DFT results

Compound, Space group, System, Theory, Remark, Result, observed
Rb3IrF7, Cm, -, r2SCAN, -, average Bader volume of Rb 26.3 Å3; average Bader volume of Ir 12.2 Å3; average Bader volume of F 15.9 Å3, -
Sb4Se3S3, P21/m, holes, HSE06 + spin-orbit coupling, -, thermopower at room temperature for a doping level of 1e+18 cm⁻³ 556 μV K⁻¹; thermopower at room temperature for a doping level of 1e+19 cm⁻³ 359 μV K⁻¹; thermopower at room temperature for a doping level of 1e+20 cm⁻³ 176 μV K⁻¹; thermopower at room temperature for a doping level of 1e+21 cm⁻³ 60 μV K⁻¹, -
CsSnS3, P-1, -, r2SCAN+rVV10, -, effective mass of holes in a direction inclined at 19° to [111] 2.2 m_e; effective mass of holes in a direction inclined at 12° to [01−1] 5.1 m_e; effective mass of holes in a direction inclined at 11° to [1−1−1] 14 m_e, -
TaSrSbO6, P-31c, conduction-band electrons, HSE06 + spin-orbit coupling, -, thermopower at 600 K for a doping level of 1e+18 cm⁻³ -634 μV K⁻¹; thermopower at 600 K for a doping level of 1e+19 cm⁻³ -435 μV K⁻¹; thermopower at 600 K for a doping level of 1e+20 cm⁻³ -237 μV K⁻¹; thermopower at 600 K for a doping level of 1e+21 cm⁻³ -58 μV K⁻¹, -
yttrium indium selenide (Y4InSe3), Cmmm, -, r2SCAN+rVV10, -, 5s-projected local density of states at the Fermi level per eV per indium atom 0.004; 5p-projected local density of states at the Fermi level per eV per indium atom 0.38; 4d-projected local density of states at the Fermi level per eV per yttrium atom 0.58; 4p-projected local density of states at the Fermi level per eV per selenium atom 0.067, -
intermetallic Ag3Au2Zn8, R-3m, -, r2SCAN, -, 4d-projected local density of states at the Fermi level per eV per silver atom 0.035; 5d-projected local density of states at the Fermi level per eV per gold atom 0.054; 3d-projected local density of states at the Fermi level per eV per zinc atom 0.005, -
La4N2Te2S, C2/m, -, r2SCAN+rVV10, -, me* 0.80 m_e, -
indium gallium zinc oxide (InGaZnO4), R3m, -, LMBJ, -, calculated largest energy gap near the Fermi level 3.039 eV; calculated E_gap (HOMO-LUMO) 3.039 eV, InGaZnO4 (R-3m): band gap 3.5 eV (single crystal)
iridium bismuth arsenide (IrBiAs), P21/c, conduction-band electrons, r2SCAN + spin-orbit coupling, "The undoped crystal's own electrons and holes change the coefficient by 10 μV/K or more up to 10¹⁹ per cm³ at 300 K, up to 10¹⁹ at 600 K and up to 10²⁰ at 900 K, and the second set's often at heavier doping and lower temperature too. Those values, of which some even have their sign reversed, hang on the gap, and on giving electrons and holes the same relaxation time. r2SCAN usually makes a gap too narrow. HSE06 gives these bands a gap of 0.35 eV", peak thermoelectric power factor per relaxation time at room temperature 7.4 ×10¹⁰ W/(m K² s); peak thermoelectric power factor per relaxation time at 600 K 23 ×10¹⁰ W/(m K² s); peak thermoelectric power factor per relaxation time at 900 K 40 ×10¹⁰ W/(m K² s), -
GaN covered by amorphous Sc0.7Al0.3O1.5, -, -, r2SCAN with hybrid band edges, a learned potential made the glass, VBO (barrier for holes) 1.247 eV, -
indium chromium fluoride (In2CrF6), C2/m, -, HSE06, -, calculated Eg 0.00 eV, -
RbPaGeO5, C2/c, -, r2SCAN, -, Ge 4s PDOS per atom integrated over occupied states 0.6; Ge 4s-band center vs. VBM (occupied states) -6.71 eV; Ge 4p PDOS per atom integrated over occupied states 1.0; Ge 4p-band center vs. VBM (occupied states) -3.48 eV; O 2p PDOS per atom integrated over occupied states 4.8; O 2p-band center vs. VBM (occupied states) -1.79 eV, -
Ti2SiO6, C2, -, "the learned potential PET-MAD, at its own relaxed structure and not DFT's", -, MLIP-relaxed volume 16.44 A^3/atom; MLFF-predicted E_form after MLFF relaxation -3.133 eV atom⁻¹; MLIP energy above competing phases (MLIP-relaxed structures) 100 meV atom⁻¹, -
CuNb2O6, C2/m, -, r2SCAN+U, -, mean atomic volume 12.1 A^3/atom, CuNb2O6 (Pbcn): volume 11.26 Å³/atom (diffraction)
strontium cobalt platinum oxide (Sr2CoPtO6), P-1, -, r2SCAN+U, -, "volume dependence of the magnetic moment, ∂ln m/∂ln V 0.03; bulk modulus B 160 GPa", -
t-hafnium(IV) oxide, -, -, PBEsol, without LO-TO splitting, top zone-centre optical mode 674 cm⁻¹, "HfO2 (monoclinic, P21/c): highest zone-centre phonon 774 cm⁻¹ (highest Raman-active mode, Raman spectroscopy)"